First-principles data

* Sc4CdP4S in R3m: PBEsol elastic Debye temperature 199.7 K
* Cu2Ba2SeSF2 in P4mm: r2SCAN bulk over shear modulus 2.28, longitudinal sound speed 4.16 km/s, transverse sound speed 2.19 km/s, mean sound speed 2.45 km/s, Debye temperature 270 K, minimum lattice thermal conductivity 0.65 W/(m K)
* Ca-Pd-Bi compound Ca2Pd5Bi in I4mm: r2SCAN mean Bader charge (Ca) 1.35 e, mean Bader charge (Pd) -0.56 e, mean Bader charge (Bi) 0.09 e
* barium copper chromium fluoride (Ba2CuCr2F14) in C2/c: r2SCAN+U largest spin moment within a sphere 1.60 μB, mean spin splitting in the top 1 eV of filled states 0.012 eV, mean spin splitting in the bottom 1 eV of empty states 0.008 eV, best other order less best altermagnet 0.0 meV per magnetic atom
* LiNbO3-type TiNiO3: r2SCAN largest atomic moment 1.59 μB, magnetisation 0.00 T, lead of parallel spins over the best other order -14 meV per magnetic atom [measured: TiNiO3 (ilmenite, R-3): ordered moment 2.25 μB (for Ni); TiNiO3 (R-3): saturation moment per atom 0.446 μB (in a saturating field, 1.5 K, pulsed-field magnetisation)]
* Pu-Bi compound PuBi2 in Cmcm: r2SCAN+rVV10 energy above competing phases -71 meV/atom, cohesive energy 3.49 eV/atom, states at Fermi level 0.74 per eV per atom
* Ba-Ca-Au compound BaCa3Au in Pm-3m: r2SCAN field gradient Vzz (Ba) 0.00 ×10²¹ V/m², field gradient Vzz (Au) 0.00 ×10²¹ V/m²
* LaMg2Ge2 in P4/mmm: r2SCAN quadrupole coupling size (Mg) 2.12 MHz, highest NQR line (Mg) 0.614 MHz, field gradient Vzz (Ge) 6.38 ×10²¹ V/m², field gradient's asymmetry (Ge) 0.00, quadrupole coupling size (Ge) 30.2 MHz, highest NQR line (Ge) 5.04 MHz
* lithium strontium niobium oxide (LiSr3NbO6) in R-3c: r2SCAN vibrational free energy (50 K) 52 meV/atom, vibrational free energy (100 K) 50 meV/atom, vibrational free energy (200 K) 37 meV/atom, vibrational free energy (298 K) 16 meV/atom, vibrational free energy (600 K) -88 meV/atom, vibrational free energy (1000 K) -283 meV/atom
* C14H12Cl6Si2 in P-1: r2SCAN+rVV10 shear modulus 4.7 GPa, Young's modulus 12.2 GPa, Poisson ratio 0.30, density 1.69 g/cm³, hydrostatic bulk modulus 10.0 GPa, universal anisotropy index 3.1
* BaSBr in C2/m: PBEsol formation energy -1.80 eV/atom
* barium silver zirconium sulfide (BaAg2ZrS4) in I222: r2SCAN+rVV10 and r2SCAN elastic constant (C44) 10.9 GPa, elastic constant (C55) 7.9 GPa, elastic constant (C66) 18.0 GPa
* Pt-Ni-Cu compound Pt4NiCu5 in P4/mmm, biaxially strained by +2% in the (001) plane: PBEsol volume 12.8 Å³/atom
* Mg-Pt-Pd-Ag compound Mg4Pt2PdAg in R-3m, (11-20) face, 11.2 Å thick layer: r2SCAN work function 4.11 eV
* rubidium barium molybdenum oxide (Rb2BaMo2O8) in R-3m, free holes: r2SCAN with spin–orbit coupling (remark: The holes are so heavy that they may hop rather than move in bands, which the calculation assumes) highest power factor over relaxation time (300 K) 9.6 ×10¹⁰ W/(m K² s), highest power factor over relaxation time (600 K) 11 ×10¹⁰ W/(m K² s), highest power factor over relaxation time (900 K) 11 ×10¹⁰ W/(m K² s)
* Fe-Mn-Pd compound Fe4MnPd3 in P4/mmm: PBEsol+DMFT largest lasting moment of a d shell in the paramagnet 3.445 μB, largest instantaneous moment of a d shell 3.642 μB
* ZnTa4GeC2 in P-6m2: r2SCAN mean Bader basin volume (Ta) 13.5 Å³, mean Bader basin volume (Zn) 18.4 Å³, mean Bader basin volume (Ge) 18.7 Å³, mean Bader basin volume (C) 11.2 Å³
* VOF in P2/m: r2SCAN+U magnetic moment 0.67 μB/atom
* tin molybdenum oxide (SnMo5O8) in P2_1/c: r2SCAN+U field gradient Vzz (Sn) -21.5 ×10²¹ V/m², field gradient's asymmetry (Sn) 0.23
* Cs2HfO3 in P21/c: r2SCAN+D3(BJ) (remark: without LO-TO splitting) highest zone-center phonon 784 cm-1
* CuPd(110) on Y2O3(110) (bixbyite structure): r2SCAN+rVV10 with HSE06 band edges electron barrier 2.83 eV
* IrLa8Se4S3 in R-3m: r2SCAN+rVV10 nearest neighbours (La–Ir) 2.89 Å, nearest neighbours (La–S) 2.95 Å, nearest neighbours (La–Se) 3.05 Å
* Sr2Ti7O16 in R-3, at 300 K: r2SCAN lattice thermal conductivity (a) 2.1 W/(m K), lattice thermal conductivity (b) 2.1 W/(m K), lattice thermal conductivity (c) 2.9 W/(m K)
* Sc-Ni-Pt compound Sc4Ni3Pt2 in C2/m: r2SCAN colour CIELAB (L*) 74, colour CIELAB (a*) 1, colour CIELAB (b*) 0.00, colour CIELAB (C*) 1
* W2SiS6 in P-3m1: r2SCAN+rVV10 magnetic moment 0.00 μB/atom
* scandium sulfide (Sc2S3) in Immm: r2SCAN bulk modulus 64 GPa
* Sc-Co-Ga compound Sc3Co2Ga4 in C2/m: r2SCAN elastic constant (C11) 145 GPa, elastic constant (C12) 78.5 GPa, elastic constant (C13) 45.1 GPa, elastic constant (C22) 193 GPa, elastic constant (C23) 42.4 GPa, elastic constant (C33) 181 GPa
* C40 VSi2 in P6222, +0.75% shear strain between [11-20] and [1-100]: PBEsol lowest optical phonon at the zone centre (negative if imaginary) 156.4 cm⁻¹
* rubidium scandium telluride (RbSc5Te8) in C2/m: r2SCAN+rVV10 distance to the next valence band 0.01 eV
* hafnium niobium vanadium nitride (Hf2NbVN4) in P-1, ordered P-1 structure with 60% unlike-atom pairs: HSEsol density of states within about 0.4 eV of the Fermi level 0.128 states/eV per atom
* In(110) grown on SrSi6N8(100): r2SCAN+rVV10 shortest distance across 2.18 Å, interface dipole -0.42 eV
* C28H32CdO9 in C2: r2SCAN with spin–orbit coupling valence spin splitting 0.00 meV, conduction spin splitting 0.00 meV